Rb2Na2SI2 [I4/mmm]; r²SCAN+rVV10; distance to the convex hull 76 meV per atom; cohesion energy 2.86 eV/atom; crystallographic density D_x 3.18 g/cm³; formation energy with SOC -1.438 eV/atom
Cs2Pt3US6 [Fmmm]; r²SCAN+rVV10; μ_0M 0.075 T
rock-salt cadmium(II) oxide; PBEsol; bulk elastic modulus 146 GPa [measured: bulk modulus = 150 GPa (powder, high-pressure X-ray diffraction)]
indium sesquioxide (In2O3) [P-3, no. 147]; r²SCAN+rVV10; net magnetic moment μ 0.00 μB per atom
Nb8Tl [Fmmm, no. 69]; SevenNet-l3i5 (machine-learned potential); minimum optical phonon frequency ω_min at the Γ point (imaginary modes negative) 57.69 1/cm
LiAgCrO4 [I-4, no. 82]; r²SCAN (remark: doubtful); directional harmonic mean hole mass ⟨1/m_h*⟩⁻¹ 8.115 mₑ
Sc2Hf2Zr3 [C2/m, no. 12]; r²SCAN; magnitude of the Hf quadrupole coupling constant 1225 MHz; Hf NQR frequency ν_NQR (highest line) 243 MHz
MnCo2 [Fd-3m, no. 227]; r²SCAN; ΔH_f -0.09 eV/atom
BaAl4O7 [Pnma], C on O's site, site 8d at 0.19 0.53 0.15; r²SCAN with HSE06 band edges; ε(1-/2-) − E_v 4.22 eV; E_c − ε(1-/2-) 1.81 eV
In2Te [P-3m1]; PBEsol+SOC; superconducting T_c for a Coulomb pseudopotential of 0.10 1.7 K; superconducting T_c for a Coulomb pseudopotential of 0.16 0.70 K
Sc3CoIn2 [P4/mmm]; PBEsol; density of electronic states g(E) within roughly 0.2 eV on either side of the Fermi level 0.529 states/eV per atom; spin polarization near E_F -2.66 %; maximum atom-resolved spin moment 0.838 μ_B
Sc5Si2Bi2 [Cmce, no. 64]; r²SCAN; Bi 6p orbital occupancy per atom 4.0; DOS-weighted average of E − E_F over occupied Bi 6p states -2.88 eV